BPSe<sub>2</sub>S<sub>2</sub> [P-4], pH: 7
functional: a Pourbaix diagram (r2SCAN+rVV10, with tabulated energies of ions and oxides)
ΔG<sub>pbx</sub> (pH 7, 0 V): 0.99 eV per atom
mole fraction of constituent elements other than O and H leached or evolved as gas at 0 V, pH 7: 100 %
volume of oxygen-bearing solid decomposition products relative to the original volume at 0 V and pH 7: 0.0